Experiment gives YInAg2 (Fm-3m, Z = 4, diffraction) a volume of the conventional unit cell of 330 Å³.

Experiments find that YbInAu (P-62m, Z = 3, diffraction) has a volume of the conventional unit cell of 207 Å³.

Experiment gives Pb3O2Br2 (Pnma, 28 atoms per cell, single crystal, single-crystal X-ray diffraction) a volume of the conventional unit cell of 704 Å³.

Experiment gives Ge2Fe (C16 type, I4/mcm, Z = 4) a volume of the conventional unit cell of 175 Å³.

Experiment gives NaEuSe2 (α-NaFeO2 type, R-3m, Z = 3, hexagonal axes) a volume of the conventional unit cell of 321 Å³.

Experiments find that Mn3AlC (Pm-3m, 5 atoms per cell, powder, X-ray diffraction) has a volume of the conventional unit cell of 58 Å³.

Experiment gives La7Rh3 (D10_2 type, P63mc, Z = 2, X-ray diffraction) a volume of the conventional unit cell of 574 Å³.

Experiments find that ErAl2 (Fd-3m, 24 atoms per cell, single crystal, X-ray powder diffraction) has a volume of the conventional unit cell of 473 Å³.

Experiment gives Cs (bcc, Im-3m, 2 atoms per cell) a volume of the conventional unit cell of 220 Å³.

Experiments find that YRh2 (C15 (MgCu2 type), Fd-3m, 24 atoms per cell) has a volume of the conventional unit cell of 420 Å³.

Experiment gives CoFeMnAl (alloy, F-43m, 16 atoms per cell, 300 K, powder X-ray diffraction) a volume of the conventional unit cell of 194 Å³.

Experiments find that CsK2Fe3P4ClO14 (P-1, 25 atoms per cell, 293 K, diffraction) has a volume of the conventional unit cell of 373 Å³.